* C18H12O14Yb2 (P-1): r²SCAN+rVV10 C11 54.6 GPa, C12 29.2 GPa, C13 29.9 GPa, C22 57.7 GPa, C23 25.8 GPa, C33 99.3 GPa
* CaGa2SiN4 (I-42m), (100) surface, 12.3 Å film: HISS+SOC (remark: doubtful: it includes the strain energy of another functional's geometry) surface energy σ 2.54 J/m2
* W5Mo5Nb2 (P2/c), +1% biaxial strain in the (001) plane, other dimensions held: HSE06 D(E) averaged from about 0.4 eV below to about 0.4 eV above EF 0.373 states/eV per atom, energy difference ΔE with respect to the unstrained lattice 6.694 meV per atom, mean biaxial stress (tension positive) 6.586 GPa
* InAsSe (Pnma): r²SCAN+rVV10 ΔE_hull 41 meV per atom, cohesive energy per atom 3.22 eV/atom, ρ 5.56 g/cm³
* MoWTe4 (Cmm2): HSE06 theoretical Eg (monolayer) 1.48 eV
* Al10CuNiMo4 (Pmmm), point defect V_Mo^0 (site 1 of 3), 32-atom cell: r2SCAN D(E) averaged from about 0.4 eV below to about 0.4 eV above EF 0.354 states/eV per atom
* PbBaSi2O6 (P21): r²SCAN+rVV10 volume 15.4 Å³ per atom; vs lab value: PbBaSi2O6 (Cmcm): volume = 15.51 Å³/atom (296 K, diffraction)
* Rh2Sm3 (R-3): r2SCAN ρ (I ∥ a) at 300 K 170 micro-ohm cm, ρc(300 K) 170 micro-ohm cm
* PuPdPH (P-6m2): r2SCAN magnitude of the spin contribution to the plutonium magnetic moment in the presence of SOC 4.21 Bohr magnetons, total ms (with SOC) 0.03 μB per formula unit
* NiMgP4O12 (C2/c): r²SCAN+U volume 11.7 Å³ per atom
* LiHgPu2O8 (Cmmm): r²SCAN+U E_form -2.05 eV/atom
* AgCuHgGeS4 (I-4), F on S's site: r²SCAN with HSE06 band edges transition level ε(0/+) measured from the VBM 1.03 eV, transition level ε(0/+) measured down from the CBM 0.01 eV
* V7Si (I4/mmm): r2SCAN volume 13.1 Å³ per atom
* MnP-type chromium arsenide: rVV10 isotropic shear modulus 64.8 GPa, E_iso 154 GPa, isotropic Poisson's ratio 0.187, c11 156 GPa, c12 59.4 GPa, c13 59.8 GPa
* RbYbBr3 (Pnma): HSE06 theoretical electronic band gap 3.06 eV
* KCaGd4YO5Cl6 (P3): r2SCAN ρ 4.25 g/cm³, decomposition energy ΔEd (compound minus competing phases) 36 meV per atom, cohesive energy per atom 5.59 eV/atom